First-principles data

Formula	Space group	expt.	Functional	Atomic volume [Å³ per atom]
SrF2	Pnma	SrF2 (Fm-3m): volume 16.26 Å³/atom (diffraction)	DFT-LDA	13.7
copper gallium selenide	I-42m, No. 121	CuGaSe2 (I-42d): volume 21.76 Å³/atom (293 K, diffraction)	DFT (PBEsol)	23.2
BaAuScTe3	P21/m	-	r2SCAN+rVV10	30.6
Zn4Ni7Te2	P4mm, No. 99	-	r2SCAN meta-GGA	13.7